DFT results

WC gives BaCaMg (I4mm) (under biaxial strain of +2% in the (110) plane) (remark: doubtful: it relaxed to a cell whose proportions differ from the given one's by over 8%) a theoretical electronic band gap of 0.00 eV.
HSE06 gives VNi3Se4 (P-42m) (under biaxial strain of +2% in the (001) plane) a theoretical electronic band gap of 0.00 eV.
r²SCAN predicts that Cr2Ga3Si (P4mm) has a theoretical electronic band gap of 0.00 eV.
r²SCAN predicts that Mg14TiCu (P-6m2) has a theoretical electronic band gap of 0.00 eV.
r²SCAN predicts that Cu2Zn (Cmcm) has a theoretical electronic band gap of 0.00 eV.
As measured, unstrained Ti (P63/mmc) has a band gap of 0 eV (a metal, no gap). HISS predicts that hexagonal close-packed Ti (+2% [0001] uniaxial strain, lateral dimensions fixed) has a theoretical electronic band gap of 0.00 eV.
HSE06 predicts that LiLuMnO3 (Cmcm) has a theoretical electronic band gap of 2.89 eV.
r2SCAN+rVV10 gives LaI2F (P63/mmc) a theoretical electronic band gap of 2.99 eV.
HSE06 gives MgRu2As2 (I4/mmm) a theoretical electronic band gap of 0.00 eV.
Measurements on MgNb2O6 (Pbcn) find an optical gap of 4.2 eV (single crystal, 15 K, optical absorption edge). HSE06 gives MgNb2O6 (C2/m) a theoretical electronic band gap of 5.61 eV.
GW (G₀W₀@r2SCAN) gives InCrF6 (R-3) a theoretical electronic band gap of 6.04 eV.
r²SCAN gives NaMoO3(IO3) (P21) a theoretical electronic band gap of 2.72 eV.
Experimentally, GaAs (F-43m) has a band gap of 1.43 eV (bulk). PBEsol gives zinc-blende GaAs (F-43m) a theoretical electronic band gap of 0.42 eV.
r²SCAN predicts that Mn3Sn2Se2 (R-3m) has a theoretical electronic band gap of 0.00 eV.
HSE06 predicts that AgMnF4 (I41md) has a theoretical electronic band gap of 2.69 eV.
PBEsol+DMFT gives MnCu5As (P4/mmm) (under an applied pressure of 5 GPa) a theoretical electronic band gap of 0.00 eV.
HSE06 predicts that Ba2Pb(AsO4)2 (R-3m) has a theoretical electronic band gap of 5.34 eV.
r²SCAN predicts that CsWAsO6 (Ima2) has a theoretical electronic band gap of 2.75 eV.
r²SCAN predicts that Cs2Rb2RhO4 (C2/m) has a theoretical electronic band gap of 1.15 eV.
As measured, FeGe2 (I4/mcm) has a band gap of 0 eV (metallic, no gap). r²SCAN gives FeGe2 (I4/mcm) a theoretical electronic band gap of 0.00 eV.
HSE06 gives KPu3Cl8 (Pm-3m) a theoretical electronic band gap of 0.00 eV.
r²SCAN gives PdAuNiSn2 (P3m1) (under biaxial strain of +0.5% in the (10-10) plane) a theoretical electronic band gap of 0.00 eV.
HSE06 gives Sr3Co2CmO8 (Cm) a theoretical electronic band gap of 0.00 eV.
r2SCAN+rVV10 gives C4H12N6NiS2 (P21/c) a theoretical electronic band gap of 1.79 eV.